Calculations on TlYTe$_{2}$ (R$\bar{3}$m) with PBEsol yield an entropy at 298.15 K of 197.68 J/(mol K). Calculations on Sc$_{3}$ZnO (Pm$\bar{3}$m) with PBEsol, harmonic yield an upper bound over lower bound of the lowest phononic bandgap from DFT-PBEsol (taken as 1 without a gap) of 1.18, an E$_{ZPE}$ from PBEsol phonons of 45.2 meV per atom, a vibrational entropy at 298 K (PBEsol) of 132.0 J/(mol K) and a PBEsol harmonic phonon heat capacity C$_{V}$ at 298 K of 109.0 J/(mol K). Calculations on LiCu$_{2}$Si (Fm$\bar{3}$m) with PBEsol yield a wavenumber of the lowest-lying optical phonon at the Brillouin zone centre (negative if imaginary) of 139.3 cm⁻¹, a linear CTE α$_{avg}$ (300 K) of 17.52 ppm/°C, an average Grüneisen parameter at 300 K of 1.965, an isobaric heat capacity at 300 K of 90.12 J/(mol K) and an entropy at 298.15 K of 107.96 J/(mol K). Calculations on LiBiSe2 (R-3m) with PET-OMAD-S (machine-learned potential) yield an entropy at 298.15 K of 165.16 J/(mol K). Calculations on K3BiO4 (Pmn21) with a learned potential, harmonic, at constant volume, on a structure that the potential relaxed and DFT didn't yield a constant-volume heat capacity C$_{V}$ at 298 K (MLIP, harmonic approximation) of 172.8 J/(mol K). In experiments on RbI (Fm-3m), the linear thermal expansion coefficient is 39.2 10⁻⁶/K (283 K), the Grüneisen parameter is 1.73 (298.15 K, thermodynamic) and the heat capacity is 53.18 J/(mol K) (298 K). In experiments on RbI (cubic, Fm-3m), the standard entropy is 118 J/(mol K) (298 K). Calculations on CsCl-type RbI with PBEsol yield a linear CTE α$_{avg}$ (300 K) of 53.83 ppm/°C, an average Grüneisen parameter at 300 K of 2.238, an isobaric heat capacity at 300 K of 54.94 J/(mol K) and an entropy at 298.15 K of 117.68 J/(mol K). With a learned potential, harmonic, on a structure that the potential relaxed and DFT didn't, we obtain for SnGeRu$_{2}$Se$_{2}$ (Pm) (element: Sn) a MLIP ratio of the top to the bottom of the first phonon gap (1 if gapless) of 1, a MLIP zero-point energy E$_{ZPE}$ of 35.5 meV per atom, a MLIP vibrational entropy S$_{vib}$ at 298 K of 178.8 J/(mol K), a Sn phonon band center (MLIP) of 153 cm⁻¹ and an rms displacement of Sn along one axis at 298 K from a machine-learned potential of 0.067 angstrom. Calculations on SrSn$_{4}$Te$_{5}$ (I4/m) (temperature: 600) with self-consistent phonons (a learned potential corrected by r2SCAN+rVV10, on DFT's structure as the potential relaxed it when warm) yield a SCPH lattice vibrational free energy at 600 K (r2SCAN-corrected machine-learned force field) of -264.8 meV per atom and a SCPH phonon entropy S$_{ph}$(600 K) from an ML potential with an r²SCAN correction of 675 J/(mol K). Calculations on rock-salt ScSe (Fm$\bar{3}$m) with PBEsol yield a linear CTE α$_{avg}$ (300 K) of 14.13 ppm/°C, an average Grüneisen parameter at 300 K of 1.918, an isobaric heat capacity at 300 K of 49.20 J/(mol K) and an entropy at 298.15 K of 69.66 J/(mol K). With PET-OMAD-S (machine-learned potential), we obtain for Li$_{4}$MgZn$_{3}$As$_{4}$ (P$\bar{4}$3m) a linear CTE α$_{avg}$ (300 K) of 16.22 ppm/°C, an average Grüneisen parameter at 300 K of 1.234, an isobaric heat capacity at 300 K of 276.0 J/(mol K) and an entropy at 298.15 K of 353.4 J/(mol K). With PBEsol, harmonic, we obtain for AlVO$_{4}$ (Cmcm) an upper bound over lower bound of the lowest phononic bandgap from DFT-PBEsol (taken as 1 without a gap) of 1.1, an E$_{ZPE}$ from PBEsol phonons of 83.5 meV per atom and a vibrational entropy at 298 K (PBEsol) of 86.4 J/(mol K). Calculations on CsCl-type HoMg with PBEsol, quasi-harmonic to first order, at constant pressure yield a C$_{p}$ at 300 K (PBEsol) of 50.2 J/(mol K). Experimentally, PbF2 (cubic, Fm-3m) at ambient pressure has a linear thermal expansion coefficient of 29 10⁻⁶/K (single crystal). Experimentally, PbF2 (fluorite, Fm-3m) at ambient pressure has a Grüneisen parameter of 2.08 (thermal expansion data). Experimentally, PbF2 (β, Fm-3m) at ambient pressure has a heat capacity of 74.266 J/(mol K) (298.15 K) and a standard entropy of 114.4 J/(mol K) (298.15 K). With PET-OMAD-S (machine-learned potential), we obtain for β-PbF$_{2}$ (at a pressure of 20 GPa) a wavenumber of the lowest-lying optical phonon at the Brillouin zone centre (negative if imaginary) of 212.3 cm⁻¹, a linear CTE α$_{avg}$ (300 K) of 6.037 ppm/°C, an average Grüneisen parameter at 300 K of 1.152, an isobaric heat capacity at 300 K of 67.92 J/(mol K) and an entropy at 298.15 K of 91.26 J/(mol K). When LaPb3 (Pm-3m) is measured, the linear thermal expansion coefficient is 17.7 10⁻⁶/K (298 K, thermal expansion measured between 77 and 900 K). Calculations on LaPb$_{3}$ (Pm$\bar{3}$m) with PBEsol yield a wavenumber of the lowest-lying optical phonon at the Brillouin zone centre (negative if imaginary) of 58.95 cm⁻¹, a linear CTE α$_{avg}$ (300 K) of 17.48 ppm/°C, an average Grüneisen parameter at 300 K of 2.017, an isobaric heat capacity at 300 K of 103.68 J/(mol K) and an entropy at 298.15 K of 216.16 J/(mol K). With PBEsol, quasi-harmonic to first order, at constant pressure, we obtain for LiSc$_{2}$CoSi$_{2}$ (P$\bar{6}$2m) a C$_{p}$ at 300 K (PBEsol) of 133.8 J/(mol K). With PBEsol, harmonic, at constant volume, we obtain for MoZn$_{2}$ (Fd$\bar{3}$m) (element: Zn) a PBEsol harmonic phonon heat capacity C$_{V}$ at 298 K of 69.6 J/(mol K). With PBEsol, quasi-harmonic to first order, at constant pressure, with the electrons' part, if any, we obtain for Li4MnZr2Cl12 (Cmmm) a C$_{p}$ at 300 K (PBEsol) of 460 J/(mol K). In the lab, NbC (Fm-3m) shows a linear thermal expansion coefficient of 6.9 10⁻⁶/K (fcc), a heat capacity of 36.74 J/(mol K) (296.11 K) and a standard entropy of 35.4 J/(mol K) (298 K). Calculations on B1 NbC with LDA yield a linear CTE α$_{avg}$ (300 K) of 5.388 ppm/°C, an average Grüneisen parameter at 300 K of 1.913, an isobaric heat capacity at 300 K of 37.22 J/(mol K) and an entropy at 298.15 K of 34.50 J/(mol K). Calculations on LiAgIn$_{2}$Te$_{4}$ (I$\bar{4}$) with PBEsol yield a linear CTE α$_{avg}$ (300 K) of 6.656 ppm/°C, an average Grüneisen parameter at 300 K of 0.552, an isobaric heat capacity at 300 K of 191.60 J/(mol K) and an entropy at 298.15 K of 355.04 J/(mol K). In the lab, MgF2 (rutile, P42/mnm) at ambient pressure shows a standard entropy of 57.2 J/(mol K) (298 K). With PBEsol, we obtain for rutile MgF2 (P42/mnm) (at 6 GPa) an entropy at 298.15 K of 54.96 J/(mol K). When AlN (P63mc) is measured, the heat capacity is 30.2 J/(mol K) (ceramic, 300 K) and the standard entropy is 4.8 cal/(mol K) (298.15 K). When AlN (hexagonal, P63mc) is measured, the linear thermal expansion coefficient is 4.8 10⁻⁶/K (293 to 773 K). Calculations on AlN (Fm$\bar{3}$m) with PBEsol yield a linear CTE α$_{avg}$ (300 K) of 6.937 ppm/°C, an average Grüneisen parameter at 300 K of 1.692, an isobaric heat capacity at 300 K of 32.60 J/(mol K) and an entropy at 298.15 K of 20.76 J/(mol K). Calculations on RbMn2AlO6 (P-31m) with harmonic phonons (r2SCAN+rVV10, with PBE+U's Born charges) yield a high-to-low edge ratio of the lowest-lying vibrational band gap at the r2SCAN level (1 if no gap opens) of 1.02, an E$_{ZPE}$ (r2SCAN) of 78.2 meV per atom, a vib. entropy (298 K, r2SCAN) of 166 J/(mol K) and a harmonic heat capacity at 298 K by r2SCAN of 174 J/(mol K). Experimentally, LiI (Fm-3m) has a linear thermal expansion coefficient of 59 10⁻⁶/K, a Grüneisen parameter of 2.22 (298.15 K, thermodynamic), a heat capacity of 50.197 J/(mol K) (298.15 K, from polynomial fit to data) and a standard entropy of 86.8 J/(mol K) (298.15 K, evaluated compilation). With PBEsol, we obtain for LiI (Fm$\bar{3}$m) a linear CTE α$_{avg}$ (300 K) of 45.70 ppm/°C, an average Grüneisen parameter at 300 K of 2.018, an isobaric heat capacity at 300 K of 51.76 J/(mol K) and an entropy at 298.15 K of 82.74 J/(mol K). With PBEsol, we obtain for Hf3Ge (Pm-3n) a wavenumber of the lowest-lying optical phonon at the Brillouin zone centre (negative if imaginary) of 74.52 cm⁻¹, a linear CTE α$_{avg}$ (300 K) of 10.12 ppm/°C, an average Grüneisen parameter at 300 K of 1.751, an isobaric heat capacity at 300 K of 101.80 J/(mol K) and an entropy at 298.15 K of 171.80 J/(mol K). Calculations on Ti4MoSb (P4/mmm) with PET-OMAD, harmonic (on a structure that the potential relaxed and DFT didn't) yield a MLIP ratio of the top to the bottom of the first phonon gap (1 if gapless) of 1, a MLIP zero-point energy E$_{ZPE}$ of 32.0 meV per atom, a MLIP vibrational entropy S$_{vib}$ at 298 K of 196.2 J/(mol K) and a constant-volume heat capacity C$_{V}$ at 298 K (MLIP, harmonic approximation) of 140.4 J/(mol K). With PET-OMAD-S (machine-learned potential), we obtain for HfAg2In (Fm-3m) a wavenumber of the lowest-lying optical phonon at the Brillouin zone centre (negative if imaginary) of 110.7 cm⁻¹, a linear CTE α$_{avg}$ (300 K) of 15.30 ppm/°C, an average Grüneisen parameter at 300 K of 2.374, an isobaric heat capacity at 300 K of 100.64 J/(mol K) and an entropy at 298.15 K of 179.32 J/(mol K). Calculations on Na$_{6}$O(SO$_{4}$)$_{2}$ (Fm$\bar{3}$m) with PBEsol, harmonic yield an upper bound over lower bound of the lowest phononic bandgap from DFT-PBEsol (taken as 1 without a gap) of 1.06, an E$_{ZPE}$ from PBEsol phonons of 72.6 meV per atom, a vibrational entropy at 298 K (PBEsol) of 371 J/(mol K) and a PBEsol harmonic phonon heat capacity C$_{V}$ at 298 K of 314 J/(mol K). Calculations on MgMn$_{2}$O$_{4}$ (I4$_{1}$/amd) (element: Mn) with harmonic phonons (r2SCAN+U, with PBE+U's Born charges) yield a ratio of upper to lower edge of the lowest phonon band gap (r2SCAN+U, 1 if no gap) of 1, an E$_{ZPE}$ (r²SCAN+U) of 71.5 meV per atom, a r2SCAN+U vibrational entropy S$_{vib}$ at 298 K of 113.4 J/(mol K), a phonon heat capacity at 298 K in the harmonic approximation (r2SCAN+U) of 129.5 J/(mol K), a r2SCAN+U manganese phonon band center of 280 cm⁻¹ and an RMS displacement of Mn along one axis at 298 K (r2SCAN+U) of 0.067 angstrom. Calculations on RbTlSe$_{2}$ (I4/mcm) (element: Rb) with r2SCAN+rVV10, harmonic yield a high-to-low edge ratio of the lowest-lying vibrational band gap at the r2SCAN level (1 if no gap opens) of 1.12, an E$_{ZPE}$ (r2SCAN) of 18.7 meV per atom, a vib. entropy (298 K, r2SCAN) of 187.2 J/(mol K), a rubidium phonon band centre ω$_{av}$ (r2SCAN) of 78 cm⁻¹, a Rb-sublattice mean force constant at the r2SCAN level of 33 N/m and a single-axis r.m.s. atomic displacement √⟨u²⟩ of Rb at T = 0 K (r2SCAN meta-GGA) of 0.053 angstrom. In the lab, MgB2 (P6/mmm) shows a linear thermal expansion coefficient of 8.3 10⁻⁶/K (298 K, approximate value), a heat capacity of 11.43 cal/(mol K) (293 K) and a standard entropy of 8.6 cal/(mol K) (298 K). Calculations on hexagonal MgB$_{2}$ with PET-OMAD-S (machine-learned potential) yield a linear CTE α$_{avg}$ (300 K) of 3.800 ppm/°C, an average Grüneisen parameter at 300 K of 0.607, an isobaric heat capacity at 300 K of 47.91 J/(mol K) and an entropy at 298.15 K of 33.48 J/(mol K). Calculations on GaBP2 (P-4m2) with PBEsol yield a wavenumber of the lowest-lying optical phonon at the Brillouin zone centre (negative if imaginary) of 159.9 cm⁻¹, a linear CTE α$_{avg}$ (300 K) of 4.233 ppm/°C, a CTE perpendicular to c at 300 K of 3.992 ppm/°C, a linear expansion coefficient α$_{∥c}$ at 300 K of 4.717 ppm/°C, an average Grüneisen parameter at 300 K of 0.722 and an isobaric heat capacity at 300 K of 76.68 J/(mol K). Calculations on Hf$_{3}$Si$_{2}$ (P4/mbm) with PBEsol, quasi-harmonic to first order, at constant pressure yield a C$_{p}$ at 300 K (PBEsol) of 117.0 J/(mol K).